Simulation summary

beta-cuprous aluminum chloride | the Bethe-Salpeter equation (on r²SCAN's bands) | total oscillator strength of the first bright exciton 0.10 per nm³ | height of the lowest singlet exciton above the lowest triplet 311.6 meV | best-polarised oscillator strength of the first bright exciton 0.3 per nm³ | binding energy of the lowest singlet exciton by the Bethe-Salpeter equation 0.977 eV | height of the first bright exciton above the lowest singlet 22 meV | separation of the lowest singlet from the first that isn't dark 22 meV
NbAl₂Ir in P4/mmm | DFT-PBE | formation energy -0.54 eV/atom
SrCaFe₂O₅ in Cm | r²SCAN+U | calculated least direct gap 2.30 eV
CsNb₃S₆ in P6̄2m | DFT-r2SCAN | density 3.82 g/cm³ | cohesive energy 5.19 eV/atom | states at Fermi level 0.53 per eV per atom
Li6NiCl8 in Fm-3m | r²SCAN+rVV10 | largest atomic moment 1.61 μB | magnetisation 0.00 T | lead of parallel spins over the best other order -4 meV per magnetic atom
WTiO4 in Imm2, (100) surface, 6.0 Å film | DFT-r2SCAN | surface ionization energy 3.97 eV
γ-Sr₂GeSe₄ | DFT-PBEsol | volume 28.2 Å³/atom; vs observed: volume 28.70 Å³/atom (diffraction)
AgCuSn₂ in Pmm2 | MACE-MPA-0 (machine-learned potential) | lowest optical phonon at the zone centre (negative if imaginary) 31.18 cm⁻¹
Li₂SrCu₂N₂ in I4₁/amd, temperature: 300 | Boltzmann equation in PET-MAD, on a structure that the potential relaxed and DFT didn't | mean lattice thermal conductivity at 300 K by the Boltzmann equation in a learned potential 8.62 W/(m K) | lattice thermal conductivity in its best direction at 300 K by the Boltzmann equation in a learned potential 11.57 W/(m K) | lattice thermal conductivity in its worst direction at 300 K by the Boltzmann equation in a learned potential 2.72 W/(m K) | ratio of the best direction's lattice thermal conductivity to the worst's at 300 K by the Boltzmann equation in a learned potential 4.26 | mean lattice thermal conductivity with one isotope of each element at 300 K by the Boltzmann equation in a learned potential 8.93 W/(m K) | mean width of the phonons, as a share of their frequency, at 300 K by the Boltzmann equation in a learned potential 1.9 %
LuCrB₄ in Cmmm | DFT-r2SCAN | shear modulus 217 GPa | Young's modulus 486 GPa
Na₄CuAuSb₂ in Pnnm | r²SCAN+rVV10 | mean electron effective mass 0.35 m_e
CuCrSe2 in R3m | DFT-r2SCAN | largest atomic moment 2.95 μB | magnetisation 0.00 T | lead of parallel spins over the best other order -3 meV per magnetic atom
CuMgVO4 in Cmcm | DFT-HSE06 | calculated band gap 2.63 eV
alpha-titanium, at 15 GPa | DFT (LDA) | density of states within about 0.2 eV of the Fermi level 0.974 states/eV per atom | mean Fermi velocity 2.746 10⁵ m/s
orthorhombic perovskite CeMnO₃ | DFT-PBE | density 6.59 g/cm³ | energy above competing phases 60 meV/atom | cohesive energy 6.09 eV/atom | states at Fermi level 0.95 per eV per atom
BaAgSF in P4/nmm | an optimally tuned hybrid (PBE-based, with a spin-orbit correction) | calculated excess of the least direct gap over the band gap, by the optimally tuned hybrid 0.00 eV
TiP-type ZrAs in P63/mmc | DFT-r2SCAN | calculated band gap 0.00 eV; vs observed: band gap 0 eV (metallic, no gap)
NiRhAs in P4/nmm | r²SCAN+rVV10 | density 10.11 g/cm³ | energy above competing phases -51 meV/atom | cohesive energy 5.04 eV/atom | states at Fermi level 0.14 per eV per atom; vs observed: density 10.09 g/cm³ (zaccariniite, Cu2Sb type, synthetic, directly measured)
tin(IV) nitride (Sn₃N₄) in Fd3̄m, at 20 GPa | r²SCANh | calculated band gap 2.62 eV; vs observed: Sn3N4 (γ, spinel, Fd-3m) at ambient pressure: band gap 1.55 eV
lithium iron(III) oxide (LiFeO₂) in P4̄m2 | DFT-PBE | largest atomic moment 3.25 μB | magnetisation 0.00 T | lead of parallel spins over the best other order -589 meV per magnetic atom; vs observed: LiFeO2 (tetragonal, I41/amd): ordered moment 4.5 μB (for Fe, 77 K)
Li2Ni3TeO8 in C2/m | r²SCAN+U | density 5.12 g/cm³ | energy above competing phases 0 meV/atom
TaGeSi in Fdd2 | DFT-PBEsol | density of states within about 0.4 eV of the Fermi level 0.352 states/eV per atom
NaNi₂S₃ in R3̄m | DFT-r2SCAN (remark: without LO-TO splitting) | highest zone-center phonon frequency 387 cm-1
KInO₂ in R3̄m | DD-r²SCANH with spin-orbit coupling | excess of the least direct gap over the band gap by DD-r2SCANH 0.15 eV